formula & symmetry & case & theory & result & experiment \\
\hline
CaRu2P2 & I4/mmm & - & PET-OMAD, quasi-harmonic to first order, at constant pressure, on a structure that the potential relaxed and DFT didn't & constant-pressure heat capacity at 300 K from a machine-learning potential 112.5 J/(mol K) & - \\
rock-salt LaAs & Fm-3m & - & DFT-PBEsol & average linear thermal expansion coefficient at 300 K 9.718 ppm/K; Gruneisen gamma at 300 K 1.481; isobaric heat capacity at 300 K 48.92 J/(mol K); entropy at 298.15 K 77.64 J/(mol K) & - \\
Hf2PdH2 & I4/mmm & element: H & PET-MAD, harmonic (on a structure that the potential relaxed and DFT didn't) & ω_upper/ω_lower of the lowest phonon gap (MLIP, 1 if none) 6; zero-point energy from a machine-learned potential 88.7 meV per atom; MLIP vibrational entropy S_vib at 298 K 133.5 J/(mol K); harmonic heat capacity at 298 K by a learned potential 82.0 J/(mol K); H phonon band center (MLIP) 1032 cm-1 & - \\
Na2LiPS4 & I-42m & - & a learned potential, harmonic, at constant volume, on a structure that the potential relaxed and DFT didn't & harmonic heat capacity at 298 K by a learned potential 173.6 J/(mol K) & - \\
WMoO6 & Pc & - & a learned potential, harmonic, on a structure that the potential relaxed and DFT didn't & ω_upper/ω_lower of the lowest phonon gap (MLIP, 1 if none) 1.47; zero-point energy from a machine-learned potential 77.0 meV per atom; MLIP vibrational entropy S_vib at 298 K 147.2 J/(mol K) & - \\
SrHgO2 & R-3m & - & DFT-PBEsol & lowest optical phonon frequency at Γ (imaginary shown as negative) 91.72 cm-1; average linear thermal expansion coefficient at 300 K 7.966 ppm/K; linear thermal expansivity normal to the c-axis at 300 K 10.46 ppm/K; αc at 300 K 2.972 ppm/K; Gruneisen gamma at 300 K 0.750; isobaric heat capacity at 300 K 86.12 J/(mol K) & - \\
K3Be2N5 & Aea2 & - & a learned potential, harmonic, at constant volume, on a structure that the potential relaxed and DFT didn't & harmonic heat capacity at 298 K by a learned potential 176 J/(mol K) & - \\
MgBe2H6 & C2/c & - & PET-MAD, harmonic (on a structure that the potential relaxed and DFT didn't) & ω_upper/ω_lower of the lowest phonon gap (MLIP, 1 if none) 1.01; zero-point energy from a machine-learned potential 166.0 meV per atom; MLIP vibrational entropy S_vib at 298 K 78.3 J/(mol K); harmonic heat capacity at 298 K by a learned potential 95.4 J/(mol K) & - \\
Yb2Pb & P6_3/mmc & - & a learned potential, quasi-harmonic to first order, at constant pressure, on a structure that the potential relaxed and DFT didn't & constant-pressure heat capacity at 300 K from a machine-learning potential 76.8 J/(mol K) & - \\
C54 titanium disilicide (TiSi2) & Fddd & under 4 GPa pressure & DFT-PBEsol & lowest optical phonon frequency at Γ (imaginary shown as negative) 196.1 cm-1; average linear thermal expansion coefficient at 300 K 7.862 ppm/K; Gruneisen gamma at 300 K 1.510; isobaric heat capacity at 300 K 64.62 J/(mol K); entropy at 298.15 K 58.98 J/(mol K) & TiSi2 (Fddd) at ambient pressure: linear thermal expansion coefficient 12.5 10⁻⁶/K, heat capacity 65.49 J/(mol K) (298 K), standard entropy 61.1 J/(mol K) (298.15 K) \\
W & Im-3m & - & DFT-PBE & average linear thermal expansion coefficient at 300 K 4.664 ppm/K; Gruneisen gamma at 300 K 1.729; isobaric heat capacity at 300 K 24.27 J/(mol K); entropy at 298.15 K 33.68 J/(mol K) & linear thermal expansion coefficient 4.5 10⁻⁶/K (298 K, CRC Handbook value), Grüneisen parameter 1.62 (derived from expansion, compressibility and heat capacity), heat capacity 24.6 J/(mol K) (298 K), standard entropy 7.8 cal/(mol K) (Na type (bcc), 298 K) \\
cubic BaF2 & Fm-3m & - & PET-OMAD-S (machine-learned potential) & lowest optical phonon frequency at Γ (imaginary shown as negative) 174.5 cm-1; average linear thermal expansion coefficient at 300 K 20.80 ppm/K; Gruneisen gamma at 300 K 1.918; isobaric heat capacity at 300 K 72.60 J/(mol K); entropy at 298.15 K 98.97 J/(mol K) & Grüneisen parameter 1.57 (fluorite, thermal expansion data), heat capacity 70.8 J/(mol K) (293.1 K), standard entropy 96.4 J/(mol K) (298 K) \\
aluminium vanadate (AlVO4) & I-4 & - & PBEsol, harmonic & ZPE (PBEsol) 81.1 meV per atom; S_vib (298 K, PBEsol) 123.6 J/(mol K); PBEsol harmonic phonon heat capacity CV at 298 K 103.8 J/(mol K) & - \\
Sr4As2O & I4/mmm & element: Sr & r2SCAN+rVV10, harmonic & band-edge frequency ratio f_upper/f_lower of the first phononic bandgap calculated with r2SCAN (1 if no gap exists) 1.45; zero-point energy EZP from r2SCAN phonons 26.5 meV per atom; harmonic vibrational entropy at 298 K from r2SCAN 277.9 J/(mol K); molar heat capacity at constant volume at 298 K (harmonic, r²SCAN) 165.2 J/(mol K); strontium phonon band centre ωav (r2SCAN) 112 cm-1; one-dimensional root-mean-square displacement of strontium at 298 K from r2SCAN 0.117 Å & - \\
TiTaH3 & P4/nmm & element: H & PET-OMat, harmonic, on a structure that the potential relaxed and DFT didn't & ω_upper/ω_lower of the lowest phonon gap (MLIP, 1 if none) 3.35; zero-point energy from a machine-learned potential 147.1 meV per atom; MLIP vibrational entropy S_vib at 298 K 67.5 J/(mol K); H phonon band center (MLIP) 1198 cm-1; mean force constant of H from a machine-learned potential 86 N/m; rms displacement of H along one axis at 0 K from a machine-learned potential 0.1207 Å & - \\
L12 Cu3Pd & Pm-3m & - & DFT-PBEsol & average linear thermal expansion coefficient at 300 K 12.60 ppm/K; Gruneisen gamma at 300 K 2.070; isobaric heat capacity at 300 K 97.40 J/(mol K); entropy at 298.15 K 130.60 J/(mol K) & - \\
Co2SiO4 & I-42d & - & PBEsol, harmonic & ratio of upper to lower edge frequency of the lowest phonon band gap (PBEsol, 1 if no gap) 1.16; ZPE (PBEsol) 74.8 meV per atom; S_vib (298 K, PBEsol) 135.1 J/(mol K); PBEsol harmonic phonon heat capacity CV at 298 K 125.3 J/(mol K) & Co2SiO4 (Pnma): heat capacity 134 J/(mol K) (300 K); Co2SiO4 (olivine, Pnma): standard entropy 142.6 J/(mol K) (single crystal, 298.15 K, integration of adiabatic calorimetry heat capacity) \\
LiSb5S8 & P-1 & - & a learned potential, harmonic, on a structure that the potential relaxed and DFT didn't & ω_upper/ω_lower of the lowest phonon gap (MLIP, 1 if none) 1.05; zero-point energy from a machine-learned potential 33.6 meV per atom; MLIP vibrational entropy S_vib at 298 K 486 J/(mol K) & - \\
LaIn3 & Pm-3m & - & PET-OMAD-S (machine-learned potential) & lowest optical phonon frequency at Γ (imaginary shown as negative) 72.28 cm-1; average linear thermal expansion coefficient at 300 K 19.75 ppm/K; Gruneisen gamma at 300 K 2.195; isobaric heat capacity at 300 K 101.96 J/(mol K); entropy at 298.15 K 192.00 J/(mol K) & - \\
L12 ScPt3 & Pm-3m & - & DFT-PBEsol & lowest optical phonon frequency at Γ (imaginary shown as negative) 125.9 cm-1; average linear thermal expansion coefficient at 300 K 8.706 ppm/K; Gruneisen gamma at 300 K 2.300; isobaric heat capacity at 300 K 98.32 J/(mol K); entropy at 298.15 K 142.16 J/(mol K) & - \\
LiTlMgTe2 & I-4m2 & element: Tl & r2SCAN+rVV10, harmonic & band-edge frequency ratio f_upper/f_lower of the first phononic bandgap calculated with r2SCAN (1 if no gap exists) 1.07; zero-point energy EZP from r2SCAN phonons 27.2 meV per atom; harmonic vibrational entropy at 298 K from r2SCAN 225.5 J/(mol K); thallium phonon band centre ωav (r2SCAN) 25 cm-1; ⟨F⟩_Tl (r²SCAN) 9 N/m & - \\
Ag4BaTe3 & P4/mmm & element: Ba & PET-MAD, harmonic (on a structure that the potential relaxed and DFT didn't) & ω_upper/ω_lower of the lowest phonon gap (MLIP, 1 if none) 1; zero-point energy from a machine-learned potential 13.9 meV per atom; MLIP vibrational entropy S_vib at 298 K 427.2 J/(mol K); harmonic heat capacity at 298 K by a learned potential 196.8 J/(mol K); Ba phonon band center (MLIP) 67 cm-1; rms displacement of Ba along one axis at 298 K from a machine-learned potential 0.137 Å & - \\
Lu2Si2O7 & C2/m & - & DFT-PBEsol & lowest optical phonon frequency at Γ (imaginary shown as negative) 89.30 cm-1; average linear thermal expansion coefficient at 300 K 1.315 ppm/K; Gruneisen gamma at 300 K 0.260; isobaric heat capacity at 300 K 190.6 J/(mol K); entropy at 298.15 K 197.9 J/(mol K) & linear thermal expansion coefficient 5.4 10⁻⁶/K (polycrystal, 295 to 1523 K, dilatometry up to 1250 °C) \\
Li2CrO2F & P-3m1 & - & harmonic phonons (r2SCAN+U, with PBE+U's Born charges) & largest imaginary phonon frequency (r2SCAN+U, reported as negative, 0 if none) 0 cm-1; maximum phonon frequency (r2SCAN+U) 699 cm-1; average vibrational frequency from r2SCAN with a Hubbard U correction 376 cm-1; upper limit over lower limit of the lowest-frequency gap in the r2SCAN+U phonon spectrum (set to 1 without a gap) 1; E_ZPE (r²SCAN+U) 69.9 meV per atom; phonon entropy at 298 K calculated with r²SCAN+U 92.4 J/(mol K) & - \\